Calculated properties

| Crystal | Space group | Case | Functional | Calculated band gap [eV] | measured |
|---|---|---|---|---|---|
| FrPdIO6 | P312 | - | DFT-r2SCAN | 2.0 | - |
| CH7P7O4 | Pc | at 1.5 GPa | rVV10 | 1.1 | - |
| 1T-hafnium(IV) selenide | P-3m1 | uniaxial [1-100] strain of +3% | B1WC | 1.2 | unstrained HfSe2 (P-3m1): band gap 1.13 eV |
| cubic potassium metaniobate | - | uniaxial [001] strain of +2% | DFT-HSE06 | 2.8 | - |
| Li2InGaSe4 | I-4 | at 4.5 GPa | DFT-HSE06 | 3.1 | - |
| LaAl3AmO7 | P21 | - | DFT-HSE06 | 1.2 | - |
| CaLaPd2As2 | P-3m1 | (11-20) surface, 6.4 Å film | DFT-HSE06 | 0.0 | - |
| LiInSe2 (lithium selenoindate) | P-4m2 | - | DFT-HSE06 | 2.2 | LiInSe2 (Pna21): band gap 2.83 eV (300 K, UV-vis-NIR transmission) |
| Ca2Rh3GaSi4 | P-4m2 | - | DFT-HSE06 | 0.0 | - |
| CsSiO6I | P312 | - | DFT-PBEsol | 2.8 | - |
| KBaYBr6 | P-31c | - | r2SCAN+rVV10 | 4.7 | - |
| Zn2SnSiW2O12 | P-3 | - | DFT-HSE06 | 3.9 | - |
| InAl5As5Sb | Cm | at the lattice parameters of InAl5P5Sb | evGW0@r2SCAN | 1.6 | - |
| Ba4N2HCl | R-3m | - | DFT-PBEsol | 0.9 | - |
| BiAl2S4 | P4/nnc | - | DFT-r2SCAN | 3.0 | - |
| Sr2Ca2Sb2Te | I4/mmm | - | DFT-HSE06 | 1.0 | - |
| Sr2CuWO6 (strontium copper tungstate) | I4/m | (100) slab, slab thickness = 5.4 Å | DFT-HSE06 | 2.2 | - |
| KHBr2 | R-3m | - | BEEF-vdW | 4.4 | - |
| Cs2AgTaTe4 | Fddd | - | DFT-HSE06 | 2.2 | - |
| MnCo4Pd | P2/m | - | PBEsol+DMFT | 0.0 | - |
| Na2AgCeBr6 | C2 | - | DFT-HSE06 | 4.6 | - |
| ZnFeAlO4 | Imma | - | DFT-HSE06 | 3.0 | - |
| Bi2CdS4 | C2/m | at the r2SCAN+rVV10 geometry | HISS | 2.3 | - |
| CaMnSe2 | P3m1 | - | DFT-HSE06 | 2.9 | - |
| triclinic bikitaite (Li2Al2Si4O11(OH)2·H2O) | - | - | DFT-HSE06 | 6.1 | - |
| Cs3AgMg2Br8 | P-3m1 | - | DFT-HSE06 | 4.4 | - |
| Cu3FeSe4 | P-43m | - | DFT-HSE06 | 0.0 | - |
| HfZrVTe4Se2 | P1 | - | HISS | 0.0 | - |
| K3PaPu3Se8 | R-3m | - | r2SCAN+rVV10 | 0.2 | - |
| SrMn2Sb2 | P-3m1 | - | DFT-HSE06 | 0.9 | - |
| Sr8TeSe3H8 | C2/m | - | DD-RSH-CAM | 3.3 | - |
| BaAgSn2Se6 | C2/c | - | DFT-HSE06 | 0.0 | - |